Calculated properties

When P63/mmc MoSe2(0001) on P-3m1 Ba5Nb4O15(0001) is calculated with r2SCAN+rVV10 with HSE06 band edges, the VBO (film relative to the substrate) is 0.866 eV and the CBO (film relative to the substrate) is -1.83 eV.

We ran r2SCAN on BaNiS2 (space group Cmcm, #63) and found that its bulk-to-shear modulus ratio is 1.96, its speed of sound (longitudinal) is 4.28 km/s, its transverse speed of sound is 2.35 km/s, its average sound velocity is 2.62 km/s and its minimum phonon thermal conductivity is 0.60 W m-1 K-1.

When Pt12ZnSn3 (space group P4/mmm, #123) is calculated with r2SCAN, the Re(ε) at 633 nm is 7.5 and the ε″(633 nm) is 43.

When Na2SrOsO6 (space group Fm-3m, #225) is calculated with MACE-MPA-0 (machine-learned potential), the softest optical mode frequency at q = 0 (negative if unstable) is -148.6 1/cm.

When PtGeS (space group Pca2_1, #29) is calculated with r2SCAN+SOC (remark: The undoped crystal's own electrons and holes change the coefficient by 10 μV/K or more up to 10¹⁸ per cm³ at 900 K, and the second set's often at heavier doping and lower temperature too. Those values hang on the gap, and on giving electrons and holes the same relaxation time. r2SCAN usually makes a gap too narrow. HSE06 gives these bands a gap of 1.39 eV), the intrinsic Seebeck coefficient at 600 K is -273 uV/K and the intrinsic Seebeck coefficient at 900 K is -174 uV/K.

We ran HSE06 on an oxygen vacancy defect in a-Al25Si12.5O62.5 (mean over sites) (remark: this method missed its lab check; a learned potential made the glass; HSE06 spreads holes too much in silica; often inside a band) and found that its ε_vert(0→+1) − E_VBM is -0.04 eV, its energy separation from the vertical 0 → +1 level up to the conduction band edge is 5.78 eV, its ε_vert(-1→-2) − E_VBM is 6.74 eV and its energy separation from the vertical -1 → -2 level up to the conduction band edge is -1.00 eV.

We ran r2SCAN+rVV10 on C6H6BrCdNO3 (space group P-1, #2) and found that its conduction-band effective mass is 4.90 m_e.

We ran r2SCAN on Nb3Mo (space group Fm-3m, #225) and found that its bulk modulus B_0 is 197 GPa. As measured, Nb0.75Mo0.25 (alloy, Im-3m) has a bulk modulus of 188.8 GPa (298 K, ultrasonic pulse superposition).

When strontium pyrosulfate (space group P-1, #2) is calculated with r2SCAN, the shear modulus μ is 6.6 GPa, the elastic modulus is 17.0 GPa, the Poisson coefficient is 0.29, the mass per unit volume is 2.32 g/cc, the modulus of hydrostatic compression is 4.2 GPa and the universal elastic anisotropy index is 16.

We ran r2SCAN on Ni8Pt2Cu (space group C2/m, #12) and found that its E_f is -0.02 eV atom⁻¹.

We ran r2SCAN on HfPt6Zn5 (space group Cmmm, #65) and found that its elastic stiffness C11 is 266 GPa, its elastic stiffness C12 is 169 GPa, its elastic stiffness C13 is 155 GPa, its elastic stiffness C22 is 270 GPa, its elastic stiffness C23 is 159 GPa and its elastic stiffness C33 is 263 GPa.

We ran r2SCAN on PuFe2 (space group Fd-3m) and found that its shear modulus μ is 19 GPa and its elastic modulus is 55 GPa.

When KMgCrTe3 (space group P2_1/m, #11) is calculated with r2SCAN+rVV10, the valence band edge splitting ΔE_v between spin channels is 0.22 eV and the energy separation between the spin-up and spin-down conduction band minima is 1.21 eV.

We ran r2SCAN on CoNiP (space group F-43m, #216) and found that its free-carrier plasma energy without interband screening is 4.74 eV, its LSPR quality factor −ε′/ε″ (λ = 633 nm) is 0.27, its solar absorptivity of the opaque material is 41 %, its T_vis of a 10 nm film is 30 % and its average imaginary part of the interband relative permittivity (800–2500 nm) is 31.

We ran r2SCAN+rVV10 on the ZnSnAs2(110)/trigonal SiO2(10-11) interface, coincidence cell 2 and found that its shortest nearest-neighbour distance across the interface is 1.77 angstrom.

We ran r2SCAN+U on Ba3ScMo2O9 (space group Cm) and found that its VB1–VB2 splitting in the spin channel of the VBM is 0.13 eV.

We ran r2SCAN on RbLu(NH2)4 (space group C2/c) and found that its formation energy relative to the convex hull is 0.0 meV per atom, its E_coh is 3.69 eV atom⁻¹ and its mass per unit volume is 3.41 g/cc.

When TiAs2Te6 (space group C2/m, #12) is calculated with r2SCAN+rVV10, the V/N is 28.1 Å³ per atom.

When carbon dioxide (space group Pnma, #62) (at 3 GPa) is calculated with r2SCAN+D3(BJ), the cell parameter along the b axis is 4.801 angstrom, the unit cell dimension c is 3.425 angstrom, the mass per unit volume is 2.076 g/cc, the mean nearest-neighbor separation is 1.159 angstrom, the smallest first-neighbour distance of oxygen is 1.159 angstrom and the d_max from O to its first coordination shell is 1.159 angstrom. In experiments on CO2 (cubic, Pa-3) at ambient pressure, the density is 1.56 g/cm³ (194 K).

When Y3SnS2 (space group P-3m1) is calculated with r2SCAN, the free-carrier plasma energy without interband screening is 3.85 eV, the smallest principal value of unscreened ħω_p is 2.04 eV, the ħω of the lowest plasmon is 16.26 eV, the LSPR quality factor −ε′/ε″ (λ = 633 nm) is 0.32, the solar absorptivity of the opaque material is 43 % and the T_vis of a 10 nm film is 50 %.

When ordered Ba0.5Sr0.5Bi5 (space group C2/m, #12) (+6.75% shear strain between [010] and [100]) is calculated with r2SCAN (remark: doubtful: it relaxed to a cell whose proportions differ from the given one's by over 8%), the softest optical mode frequency at q = 0 (negative if unstable) is 20.49 1/cm.

When AgGaTe2 (space group I-42d) is calculated with r2SCAN, the ε_∞ (r2SCAN) is 9.98. In the lab, it shows an electronic permittivity of 11 (chalcopyrite, along c).

We ran r2SCAN+rVV10 on the Ga2O3(0001) (corundum structure)–Co(0001) interface and found that its interfacial distance is 2.08 angstrom.

We ran r2SCAN on MgCd2PuO6 (space group R3, #146) and found that its effective mass of electrons in the (001) plane is 23 m_e and its electron effective mass m_e* along the c direction is 14 m_e.